Calculated properties

| formula | space group | system | theory | remark | result | measured |
|---|---|---|---|---|---|---|
| lanthanum dicyanamide (LaC$_6$N$_9$) | Cmcm, #63 | (010) surface plane, outermost layer N, subsurface 2 C | r2SCAN | - | surface energy γ 0.08 J/m² | - |
| InTeBr | P21/c | - | r2SCAN+rVV10 | - | elastic tensor component C$_{44}$ 9.8 GPa; elastic tensor component C$_{55}$ 9.4 GPa; elastic tensor component C$_{66}$ 8.3 GPa; elastic tensor component C$_{15}$ -4.3 GPa; elastic tensor component C$_{25}$ -4.0 GPa; elastic tensor component C$_{35}$ -0.4 GPa | - |
| KVPS5 | C2/m | - | r2SCAN+rVV10 | - | average K Bader charge 0.84 e; average V Bader charge 1.59 e; average P Bader charge 1.68 e; average S Bader charge -0.82 e | - |
| LiCaBr3 | P21/m | - | r2SCAN+rVV10 shifted to the HSE06 gap | - | refractive index n (λ → ∞) 1.74; electronic part of the relative permittivity (ε$_{el}$) 3.02; real refractive index (589 nm) 1.77; birefringence Δn at long wavelengths 0.020; Δn at 589 nm 0.022; Abbe no. 37 | - |
| strontium dialuminate (SrAl$_4$O$_7$) | C2/c, #15 | silicon-on-aluminum substitution, site 8f at 0.17 0.09 0.79, in the growth that favours it most | r2SCAN with HSE06 band edges | further charges may be stable | formation energy for E$_F$ in the middle of the band gap -0.41 eV | - |
| glassy 88.9SiO$_2$–11.1B$_2$O$_3$ (mol%) | - | - | r2SCAN+rVV10 | a learned potential made the glass | mass density (ρ) 2.117 g/cm3; modulus of elasticity 52.419 GPa; average coordination number of the cations 3.803; average bond distance 1.579 Å; ΔE$_f$ -2.880 eV atom⁻¹ | - |
| C$_{12}$H$_8$Br$_2$O | Ccc2, #37 | - | r2SCAN+rVV10 | - | minimum C–H interatomic distance 1.08 Å; minimum C–O interatomic distance 1.38 Å; nearest-neighbour spacing d(C–C) 1.39 Å; minimum C–Br interatomic distance 1.90 Å | - |
| Zn$_4$InAs$_3$ | R$\bar{3}$m, #166 | - | r2SCAN | - | In-site V$_{zz}$ -1.34 ×10²¹ V/m²; (V$_{xx}$ − V$_{yy}$)/V$_{zz}$ at the In site 0.00; In quadrupolar coupling magnitude 25.0 MHz; frequency of the uppermost In NQR line 4.17 MHz | - |
| ErH₂(BH₄) | Pmmn | - | r2SCAN+rVV10 | - | enthalpy of formation -0.44 eV atom⁻¹ | - |
| CaPbCu4O6 | Pmm2 | 1 + 1 superlattice | r2SCAN | - | D(E) averaged from about 0.4 eV below to about 0.4 eV above E$_F$ 0.299 states/eV per atom | - |
| ScTi$_2$N | Cmmm, #65 | - | r2SCAN | - | volume 15.1 Å3/atom | - |
| Ga$_2$TaSbO$_8$ | Cmmm, #65 | at 300 K | r2SCAN | - | lattice thermal conductivity κ$_L$ in the a direction 15 W/m-K; lattice thermal conductivity along the b axis 10 W/m-K; lattice thermal conductivity along the c axis 18 W/m-K | - |
| RbFe2Se3 | Cmcm | at 600 K | r2SCAN+rVV10 | - | lattice thermal conductivity κ$_L$ in the a direction 0.33 W/m-K; lattice thermal conductivity along the b axis 0.24 W/m-K; lattice thermal conductivity along the c axis 1.1 W/m-K | - |
| ordered Hf$_{0.5}$Ti$_{0.5}$W$_7$ | Cmmm, #65 | neutral tungsten vacancy (site 6 of 6), 32-atom cell, from the pure elements | r2SCAN+SOC | doubtful: it includes the strain energy of another functional's geometry | ΔE$_f$ 3.63 eV | - |
| MgAl$_2$VO$_6$ | P1, #1 | - | r2SCAN+U | - | convex hull distance ΔE$_{hull}$ 57 meV per atom; calculated density 4.07 g/cm3 | - |
| WTi$_4$ | C2/m, #12 | - | HSE03 | - | bulk modulus B 141 GPa | - |
| RbHgSb | P6$_3$/mmc, #194 | - | r2SCAN+rVV10 | - | CIELAB lightness L* 69; color coordinate a* -3; colour coordinate b* -4; CIELAB chroma C* 5 | - |
| F$\bar{4}$3m gallium antimonide (100) on a P4/nmm neodymium oxychloride (001) substrate | - | - | r2SCAN+rVV10 | - | interfacial work of separation 0.193 J/m²; minimum interfacial distance 3.11 Å; interface dipole (ID) 0.211 eV | - |
| C$_4$H$_6$N$_2$O$_6$ | P$\bar{1}$, #2 | - | r2SCAN+rVV10 | - | volume 8.6 Å3/atom | volume 9.17 Å³/atom (150 K, diffraction) |
| PZT 75/25 (Pb$_4$Zr$_3$TiO$_{12}$) | Pm, #6 | oxygen vacancy, site 1b at 0.11 0.5 0.43 | HSE06 | further charges may be stable; The perfect crystal gains by a distortion that a defect or a carrier set off in another calculation, so it is probably unstable at 0 K, and these numbers are for the undistorted form | transition level ε(0/+2) measured from the VBM 3.07 eV; transition level ε(0/+2) measured down from the CBM 0.87 eV | - |
| VMnRuRh | F-43m | - | r2SCAN | - | magnetic moment at the V site 0.35 μ_B; magnetic moment at the Mn site 3.81 μ_B; magnetic moment at the Ru site 0.24 μ_B; magnetic moment at the Rh site 0.43 μ_B | - |
| Sr$_3$Sn$_2$O$_7$ | I4/mmm, #139 | n-type carriers | HSE06 + spin-orbit coupling | - | Seebeck coefficient at 900 K and a carrier concentration of 1e+18 cm⁻³ -501 uV/K; Seebeck coefficient at 900 K and a carrier concentration of 1e+19 cm⁻³ -306 uV/K; Seebeck coefficient at 900 K and a carrier concentration of 1e+20 cm⁻³ -131 uV/K | - |
| glassy Si$_{40}$N$_{40}$O$_{20}$ | - | silver interstitial, mean over sites | HSE06 | this method failed its lab check in oxides; a learned potential made the glass | transition level ε(0/+1) measured from the VBM 3.04 eV; transition level ε(0/+1) measured down from the CBM 1.64 eV; transition level ε(-1/0) measured from the VBM 3.03 eV; transition level ε(-1/0) measured down from the CBM 1.65 eV; transition level ε(-1/+1) measured from the VBM 3.04 eV; transition level ε(-1/+1) measured down from the CBM 1.65 eV | - |
| YGe$_2$NbO$_8$ | I$\bar{4}$m2, #119 | - | PBEsol | - | Θ$_D$ (elastic) 568.0 K | - |